DFT results

| Crystal | Space group | System | Theory | Result | measured |
|---|---|---|---|---|---|
| rhombohedral Nb$_5$Ta$_2$ | R-3m | - | TM | density of states within about 0.2 eV of the Fermi level 1.448 states/eV per atom | - |
| tetragonal SiTe$_2$ | I4/mcm | - | BEEF-vdW | density of states within about 0.2 eV of the Fermi level 0.334 states/eV per atom | - |
| tetragonal Al$_4$PdSi | P4/mmm | - | HSE06 hybrid DFT | density of states within about 0.2 eV of the Fermi level 0.201 states/eV per atom | - |
| tetragonal FeTi$_4$ | I4/m | - | r2SCAN meta-GGA | density of states within about 0.2 eV of the Fermi level 1.213 states/eV per atom | - |
| hexagonal GeMn | P6/mmm | - | DFT-LDA | density of states within about 0.2 eV of the Fermi level 0.850 states/eV per atom; spin polarisation near the Fermi level 39.82 %; largest spin moment on one atom 1.582 μB | GeMn (P213): ordered moment 1.81 μB (for Mn, in a model of a helix of constant moment, at 1.8 K, by neutron diffraction, on a powder) |
| tetragonal NbV$_3$ | P4/mmm | same cell size and shape as V$_3$W | HISS+SOC | density of states within about 0.2 eV of the Fermi level 1.190 states/eV per atom; mean Fermi velocity 4.701 10⁵ m/s | - |
| Mg3Y3AuSi2 | P-62m | - | DFT-LDA | density of states within about 0.2 eV of the Fermi level 0.288 states/eV per atom | - |
| ScNb4Fe5 | P4/mmm | +2.4% uniaxial strain along [100], other dimensions held | DFT (PBEsol) | density of states within about 0.2 eV of the Fermi level 0.839 states/eV per atom; spin polarisation near the Fermi level 63.82 %; largest spin moment on one atom 1.192 μB; energy relative to the unstrained cell 6.400 meV/atom; uniaxial stress, positive in tension 6.752 GPa | - |